Calculated properties

Q: What does r2SCAN give for orthorhombic Sr2ZnZrS5 (space group Cmc2_1, #36)?
A: The shear modulus of elasticity is 30.1 GPa, the modulus of elasticity is 75.8 GPa, the ν is 0.26, the crystallographic density Dx is 3.96 g/cm³, the bulk modulus is 51.3 GPa and the universal anisotropy is 0.54.

Task: estimate the r2SCAN+U+rVV10 result for TlMnFe2Br8 (space group Cm).
Answer: magnetic moment per atom 0.33 Bohr magnetons per atom

Q: What does PBEsol give for monoclinic PdTi2Te4 (space group C2/m, #12)?
A: The lattice constant a is 14.12 Å, the unit cell dimension b is 3.774 Å, the unit-cell edge length c is 6.777 Å, the crystallographic density Dx is 7.348 g/cm³, the average nearest-neighbor distance ⟨dNN⟩ is 2.725 Å and the conventional unit cell angle β is 116.9 deg.

Task: estimate the r2SCAN result for hexagonal TaBeB (space group P-6m2, #187).
Answer: crystallographic density Dx 11.26 g/cm³, decomposition energy (negative if stable) -81 meV atom⁻¹, atomization energy per atom 6.68 eV/atom and DOS at EF 0.06 per eV per atom

Q: What does r2SCAN+rVV10 give for triclinic ScPSe2S2 (space group P-1, #2)?
A: The formation energy per atom is -0.98 eV/atom.

Q: What does rev-vdW-DF2 give for monoclinic PbCu2O2 (space group C2/c, #15)?
A: The volume is 15.2 Å^3/atom.
Experimentally, PbCu2O2 (C2/c) has a volume of 15.08 Å³/atom (diffraction).

Task: estimate the r2SCAN+rVV10 result for orthorhombic La3P2S (space group Immm, #71).
Answer: sulfur 3p band centre (filled states only, Fermi level at zero) -4.24 eV

Task: estimate the r2SCAN+rVV10 result for tetragonal Cu2BeSiTe4 (space group I-42m, #121).
Answer: distance to the convex hull 33 meV atom⁻¹, atomization energy per atom 3.54 eV/atom, crystallographic density Dx 5.65 g/cm³ and formation energy per atom including spin-orbit coupling -0.157 eV/atom